Simulation summary

| Formula | Symmetry | System | Theory | Remark | Result | observed |
|---|---|---|---|---|---|---|
| BaAu₂As₂ (barium gold arsenide) | P2₁/m | - | DFT-r2SCAN | - | E_hull 55 meV atom⁻¹; energy of cohesion 3.55 eV/atom; electronic DOS g(E_F) 0.41 per eV per atom; bare Sommerfeld coefficient 4.85 mJ/(mol K²); mass per unit volume 9.74 g/cm3; ΔH_f (incl. SOC) -0.627 eV/atom | - |
| NbP (niobium phosphide) | Pnma | - | PBEsol+DMFT | - | γ 2.190 mJ/(mol K²) | NbP (I41md): Sommerfeld coefficient = 0.15 mJ/(mol K²) (below 10 K, from the heat capacity, on a single crystal) |
| intermetallic W₂IrRu | P4/mmm | - | DFT-r2SCAN | - | lowest zone-center optical phonon frequency (negative if imaginary) 105.7 cm^-1; linear CTE α_avg (300 K) 6.522 ppm/°C; Grüneisen coefficient at a temperature of 300 K 2.466; C_p at 300 K 98.92 J/(mol K); S(298.15 K) 143.92 J/(mol K) | - |
| CaZn₂AlSi (calcium zinc aluminum silicide) | Imm2 | - | DFT-r2SCAN | - | E_hull 0.0 meV atom⁻¹; energy of cohesion 3.03 eV/atom; electronic DOS g(E_F) 0.20 per eV per atom; bare Sommerfeld coefficient 2.30 mJ/(mol K²); mass per unit volume 4.12 g/cm3 | - |
| intermetallic Nb₃Co₈Pt | P3m1 | - | PBEsol+DMFT | - | γ 77.40 mJ/(mol K²) | - |
| CaFe2Si2 | I4/mmm | -1% uniaxial strain along [001] | PBEsol+DMFT | - | γ 17.250 mJ/(mol K²) | - |
| Mn₆Zn₂CN | P4/mmm | - | DFT-r2SCAN | - | E_hull 0.0 meV atom⁻¹; energy of cohesion 3.72 eV/atom; electronic DOS g(E_F) 0.36 per eV per atom; bare Sommerfeld coefficient 8.5 mJ/(mol K²); mass per unit volume 6.45 g/cm3 | - |
| intermetallic Ba₃ScZn₄ | P4/mmm | - | DFT-r2SCAN | - | E_hull 121 meV atom⁻¹; energy of cohesion 2.15 eV/atom; electronic DOS g(E_F) 0.64 per eV per atom; bare Sommerfeld coefficient 12.16 mJ/(mol K²); mass per unit volume 5.16 g/cm3 | - |
| CaLa5Zn4 | P4/mmm | - | DFT-r2SCAN | - | E_hull 18 meV atom⁻¹; energy of cohesion 3.02 eV/atom; electronic DOS g(E_F) 0.89 per eV per atom; bare Sommerfeld coefficient 20.9 mJ/(mol K²); mass per unit volume 5.63 g/cm3 | - |
| RbEr₂Cu₃S₅ (rubidium erbium copper sulfide) | Cmcm | - | DFT-r2SCAN | - | phonon entropy S_ph(50 K) 54 J/(mol K); phonon entropy S_ph(100 K) 146 J/(mol K); phonon entropy S_ph(200 K) 292 J/(mol K); phonon entropy S_ph(298 K) 390 J/(mol K); phonon entropy S_ph(600 K) 575 J/(mol K); phonon entropy S_ph(1000 K) 714 J/(mol K) | - |
| MgCd₂S₂Se | Imm2 | - | DFT-PBEsol | - | lowest zone-center optical phonon frequency (negative if imaginary) 46.81 cm^-1; linear CTE α_avg (300 K) 3.045 ppm/°C; Grüneisen coefficient at a temperature of 300 K 0.341; C_p at 300 K 138.66 J/(mol K); S(298.15 K) 213.12 J/(mol K) | - |
| intermetallic SrAgGa₄ | Cmcm | - | DFT-r2SCAN | - | E_hull 147 meV atom⁻¹; energy of cohesion 2.92 eV/atom; electronic DOS g(E_F) 0.25 per eV per atom; bare Sommerfeld coefficient 3.54 mJ/(mol K²); mass per unit volume 6.38 g/cm3 | - |
| MgSb₄O₉ | P2/c | - | r²SCAN, quasi-harmonic to first order, at constant pressure, with the electrons' part, if any | - | C_P (r²SCAN, T = 300 K) 267 J/(mol K) | - |
| Zr₃VSe₆ (zirconium vanadium selenide) | R3̄ | - | DFT-r2SCAN | - | E_hull 0.0 meV atom⁻¹; energy of cohesion 5.18 eV/atom; electronic DOS g(E_F) 0.40 per eV per atom; bare Sommerfeld coefficient 9.3 mJ/(mol K²); mass per unit volume 5.78 g/cm3 | - |
| BiSn₂Te₄ (bismuth tin telluride) | Fdd2 | - | r²SCAN+rVV10 | - | E_hull 76 meV atom⁻¹; energy of cohesion 2.97 eV/atom; electronic DOS g(E_F) 0.32 per eV per atom; bare Sommerfeld coefficient 5.25 mJ/(mol K²); mass per unit volume 6.60 g/cm3; ΔH_f (incl. SOC) -0.159 eV/atom | - |
| chalcopyrite CdSnAs2 | I-42d | - | DFT-PBEsol | - | C_p at 300 K 95.48 J/(mol K); S(298.15 K) 160.96 J/(mol K) | heat capacity = 97.6 J/(mol K), standard entropy = 173.3 J/(mol K) |
| intermetallic ScPd₆Bi | P4/mmm | - | DFT-r2SCAN | - | E_hull 0.0 meV atom⁻¹; energy of cohesion 4.43 eV/atom; electronic DOS g(E_F) 0.23 per eV per atom; bare Sommerfeld coefficient 4.32 mJ/(mol K²); mass per unit volume 11.28 g/cm3; ΔH_f (incl. SOC) -0.537 eV/atom | - |
| intermetallic SrPd₂Ga₄ | Pnma | - | DFT-r2SCAN | - | E_hull 32 meV atom⁻¹; energy of cohesion 3.68 eV/atom; electronic DOS g(E_F) 0.30 per eV per atom; bare Sommerfeld coefficient 4.97 mJ/(mol K²); mass per unit volume 7.20 g/cm3 | - |
| intermetallic Y₂AgZn₁₆ | R3m | - | DFT-r2SCAN | - | E_hull 0.0 meV atom⁻¹; energy of cohesion 2.10 eV/atom; electronic DOS g(E_F) 0.27 per eV per atom; bare Sommerfeld coefficient 12.0 mJ/(mol K²); mass per unit volume 7.45 g/cm3 | - |
| Mo₂NiP₃ (molybdenum nickel phosphide) | C2/m | - | DFT-r2SCAN | - | E_hull 74 meV atom⁻¹; energy of cohesion 4.93 eV/atom; electronic DOS g(E_F) 0.46 per eV per atom; bare Sommerfeld coefficient 6.48 mJ/(mol K²); mass per unit volume 6.79 g/cm3 | - |
| intermetallic TaWNi₆ | Pmm2 | - | DFT-r2SCAN | - | E_hull 0.0 meV atom⁻¹; energy of cohesion 5.69 eV/atom; electronic DOS g(E_F) 0.56 per eV per atom; bare Sommerfeld coefficient 10.56 mJ/(mol K²); mass per unit volume 12.64 g/cm3; ΔH_f (incl. SOC) -0.206 eV/atom | - |
| intermetallic Ti₂CrRh₉ | P4/mmm | - | DFT-r2SCAN | - | E_hull 9 meV atom⁻¹; energy of cohesion 5.64 eV/atom; electronic DOS g(E_F) 0.78 per eV per atom; bare Sommerfeld coefficient 22.1 mJ/(mol K²); mass per unit volume 10.77 g/cm3 | - |
| Zr₂NbN (zirconium niobium nitride) | P6₃/mmc | - | PBEsol+DMFT | doubtful: differences from other cells or methods may come from unequal k-meshes, smearings or other settings | γ 8.248 mJ/(mol K²) | - |
| BaAu₂GeS₄ | I222 | - | r²SCAN+rVV10 | - | constant-volume heat capacity at 50 K 76.0 J/(mol K); constant-volume heat capacity at 100 K 121.6 J/(mol K); constant-volume heat capacity at 200 K 167.2 J/(mol K); constant-volume heat capacity at 298 K 183.2 J/(mol K); constant-volume heat capacity at 600 K 195.2 J/(mol K); constant-volume heat capacity at 1000 K 197.6 J/(mol K) | - |
| intermetallic Cu₂InSn | Pmm2 | - | DFT-r2SCAN | - | E_hull 64 meV atom⁻¹; energy of cohesion 3.33 eV/atom; electronic DOS g(E_F) 0.38 per eV per atom; bare Sommerfeld coefficient 3.60 mJ/(mol K²); mass per unit volume 8.03 g/cm3; ΔH_f (incl. SOC) 0.033 eV/atom | - |
| Hf4NiIr3 | I4/mmm | - | DFT-r2SCAN | - | E_hull 75 meV atom⁻¹; energy of cohesion 7.28 eV/atom; electronic DOS g(E_F) 0.74 per eV per atom; bare Sommerfeld coefficient 13.92 mJ/(mol K²); mass per unit volume 16.26 g/cm3; ΔH_f (incl. SOC) -0.847 eV/atom | - |
| RhPdAs (rhodium palladium arsenide) | - | (100)-cut slab, film thickness ~8 Å, plane indexed on the ordered lattice, Cu replacing the outermost Rh atoms | PBEsol+DMFT | - | γ 5.109 mJ/(mol K²) | - |
| intermetallic MgIr₂In | Fm3̄m | - | DFT-PBEsol | - | lowest zone-center optical phonon frequency (negative if imaginary) 128.9 cm^-1; linear CTE α_avg (300 K) 9.060 ppm/°C; Grüneisen coefficient at a temperature of 300 K 2.009; C_p at 300 K 95.48 J/(mol K); S(298.15 K) 135.80 J/(mol K) | - |
| Tl₂Mn₂ZrS₄ (thallium manganese zirconium sulfide) | C2/m | - | DFT-r2SCAN | - | E_hull 91 meV atom⁻¹; energy of cohesion 4.15 eV/atom; electronic DOS g(E_F) 0.17 per eV per atom; bare Sommerfeld coefficient 3.51 mJ/(mol K²); mass per unit volume 6.13 g/cm3; ΔH_f (incl. SOC) -0.994 eV/atom | - |
| intermetallic Y₆Ir₂Ga | Immm | - | DFT-r2SCAN | - | E_hull 42 meV atom⁻¹; energy of cohesion 5.31 eV/atom; electronic DOS g(E_F) 0.67 per eV per atom; bare Sommerfeld coefficient 14.13 mJ/(mol K²); mass per unit volume 7.13 g/cm3; ΔH_f (incl. SOC) -0.656 eV/atom | - |
| LiBe₂GaTe₄ (lithium beryllium gallium telluride) | I4̄2m | - | a learned potential, harmonic, on a structure that the potential relaxed and DFT didn't | - | edge ratio ν_high/ν_low of the lowest-lying vibrational band gap predicted by an ML potential (1 for a gapless spectrum) 1.38; ZPE (MLIP) 42.9 meV atom⁻¹; vibrational contribution to the entropy at T = 298 K (ML potential) 248.0 J/(mol K) | - |
| Hf4SiN3 | P63/mmc | - | r²SCAN, harmonic | - | first phonon band gap edge ratio from r2SCAN (upper/lower, 1 when there is no gap) 1.56; r2SCAN ZPE 52.8 meV atom⁻¹; r2SCAN vibrational entropy at 298 K 200.8 J/(mol K) | - |